Computed values

Q: What does HSE06 with spin–orbit coupling give for p-type conduction in KInP2S7 [No. 5]?
A: The Seebeck coefficient (1e+18 cm⁻³ doping, 600 K) is 705 μV/K, the Seebeck coefficient (1e+19 cm⁻³ doping, 600 K) is 506 μV/K, the Seebeck coefficient (1e+20 cm⁻³ doping, 600 K) is 308 μV/K and the Seebeck coefficient (1e+21 cm⁻³ doping, 600 K) is 116 μV/K.

Q: What does r2SCAN+rVV10 give for NiSi3P4(100) with a Co2Si(100) overlayer?
A: The shortest distance across the interface is 2.09 Å and the interface dipole is -0.93 eV.

Task: estimate the r2SCAN+rVV10 result for Ba2OTe(001) with a Pt(100) overlayer.
Answer: shortest distance across the interface 2.65 Å and interface dipole 3.64 eV

Task: estimate the r2SCAN+rVV10 result for Co2P2O7 [P21/c] (remark: not the ground state).
Answer: mean atomic volume 10.6 Å³/atom
Experimentally, it has a volume of 10.72 Å³/atom (293 K, diffraction).

Task: estimate the dielectric-dependent PBE0 result for a Zr0.9Sc0.1O1.95/GaN stack (remark: a learned potential made the glass).
Answer: calculated insulator bandgap E_g 5.620 eV

Task: estimate the rMGGAC result for SrNi2Al9 [No. 191] (remark: doubtful: the run may have ended in a false, metastable or unconverged electronic or spin state).
Answer: density of states within about 0.4 eV of the Fermi energy 0.282 states/eV per atom

Q: What does HSE give for delafossite LaCuO2 [R-3m] (temperature: 300)?
A: The lattice thermal conductivity along the c axis at 300 K (BTE, HSE06) is 25.46 W/(m·K).

Q: What does r²SCAN give for Zr3N [No. 167]?
A: The G is 69.0 GPa, the E-modulus is 178 GPa, the Poisson's ratio is 0.29, the crystallographic density D_x is 6.55 g/cm3, the bulk modulus (K) is 140 GPa and the universal elastic anisotropy (A_U) is 0.18.

Q: What does r²SCAN give for Pa2PbC [R-3m]?
A: The mean atomic volume is 21.6 Å³/atom.

Q: What does r2SCAN shifted to the HSE06 gap give for Sr2IrNbO6 [C2/m]?
A: The long-wavelength refractive index is 2.39, the high-frequency relative permittivity is 5.71, the refractive index at 589 nm is 2.54, the Δn(λ → ∞) is 0.016, the Δn(589 nm) is 0.016 and the constringence is 11.

Task: estimate the PET-OMat-S (machine-learned potential) result for ordered AlP0.2Sb0.8 [No. 160] (remark: without LO-TO splitting).
Answer: highest Γ-point phonon frequency 410 cm-1

Q: What does r2SCAN+U give for Ti3V2Sb(PO4)6 [No. 146]?
A: The net magnetization is 0.13 T.

Task: estimate the r²SCAN result for Cu2HgGeSeS3 [No. 8].
Answer: total magnetic moment per atom 0.00 μB/atom

Task: estimate the r2SCAN+rVV10 result for C22H32S4 [No. 2].
Answer: calculated band-gap energy 1.76 eV

Q: What does HSE give for a Li_i-Zr_Si pair in quartz (silica) [No. 154]?
A: The donor level (+/0) above E_v is 6.16 eV and the donor level (+/0) below E_c is 1.63 eV.

Q: What does GGA-PBEsol give for Pb3S2Te [No. 186]?
A: The calculated smallest valence-to-conduction band gap at the same k-point is 1.591 eV.

Task: estimate the r2SCAN+rVV10 result for Ir(001)/Zr-terminated Zr2SnC(0001) (211 MAX structure) (remark: this method failed its lab check).
Answer: work of separation 6.01 J/m^2 and min(W_sep, 2γ_metal) 6.01 J/m^2

Task: estimate the r²SCAN result for ZrAu3Zn6 [No. 11].
Answer: density of states at the Fermi level 0.33 per eV per atom

Task: estimate the DD-RSH-CAM result for a V_O center in 6H-Ba4Ta2O9 [No. 176] (remark: further charges may be stable; From another starting structure this defect rearranged the whole cell, so a lower form exists, its energies are upper limits, and its levels may be wrong).
Answer: double donor level (2+/+) above E_v 4.30 eV, double donor level (2+/+) below E_c 2.83 eV, donor level (+/0) above E_v 4.94 eV, donor level (+/0) below E_c 2.19 eV, acceptor level (0/−) above E_v 6.53 eV and acceptor level (0/−) below E_c 0.60 eV

Task: estimate the r2SCAN with HSE06 band edges result for a S_N center in BeCN2 [No. 119].
Answer: transition level (+/−) above E_v 2.21 eV, transition level (+/−) below E_c 2.79 eV, double acceptor level (−/2−) above E_v 4.35 eV and double acceptor level (−/2−) below E_c 0.66 eV

Task: estimate the MS-B86bl result for CsKSe [No. 129].
Answer: m_h* (harmonic average over directions) 2.147 m_e

Task: estimate the r²SCAN result for MnSn2O6 [No. 136] (remark: the magnetic order is undecided).
Answer: highest magnetic moment on any atom 2.55 μB, net magnetization 0.35 T and energy of the lowest non-ferromagnetic order relative to the ferromagnetic state 3 meV per magnetic atom

Task: estimate the r²SCAN result for La2Am [No. 166].
Answer: ε_1 at 633 nm -8.3 and ε_2 at 633 nm 24

Task: estimate the r²SCAN result for Mg8ZnIn5 [No. 82].
Answer: zinc electric field gradient (V_zz) -1.81 ×10²¹ V/m², EFG asymmetry parameter η at the Zn site 0.00, Zn NQCC (absolute value) 5.35 MHz and highest pure quadrupole resonance frequency of zinc 1.60 MHz

Q: What does PBE0 give for a H_i-Sc_Al pair in aluminum nitride?
A: The transition level (+/−) above E_v is 3.58 eV.

Q: What does HSE give for ZnGaAlS2O2 [No. 5]?
A: The frequency of the lowest Γ-point optical mode (negative values denote imaginary frequencies) is 109.6 cm-1.

Q: What does r2SCAN+rVV10 give for RbCaAcCl6 [No. 163]?
A: The mean Rb Bader volume is 29.1 Å^3, the mean Ca Bader volume is 13.1 Å^3, the mean Ac Bader volume is 25.0 Å^3 and the mean Cl Bader volume is 38.5 Å^3.

Task: estimate the r2SCAN+rVV10 result for Na(110)/C(0001) (graphite structure) (remark: this method failed its lab check).
Answer: work of separation 0.41 J/m^2, min(W_sep, 2γ_metal) 0.41 J/m^2 and angle of contact 56 degrees

Q: What does r2SCAN+rVV10 give for melt-quenched amorphous Ti11.7Zr2Te19.7O66.7 (remark: a learned potential made the glass; this method failed its lab check; its conductivities tend to be low)?
A: The thermal conductivity (Allen-Feldman, 600 K) is 0.776 W/(m·K).

Q: What does r2SCAN with HSE06's shift give for amorphous Ge41S22Te19Se18 (remark: a learned potential made the glass; this method failed a lab check: Tauc gap, between like materials)?
A: The calculated Tauc band gap is 0.793 eV.

Task: estimate the r2SCAN+rVV10 result for the Mo0.5W0.5Se2/WS2 vdW heterojunction.
Answer: binding energy E_b 17.6 meV/Å², interlayer distance 3.48 Å and interface dipole -0.0197 eV

Task: estimate the GGA-PBEsol result for BeCuGaTe3 [No. 8] (remark: doubtful).
Answer: average ε_∞ 11.32 and long-wavelength index of refraction (isotropic average) 3.365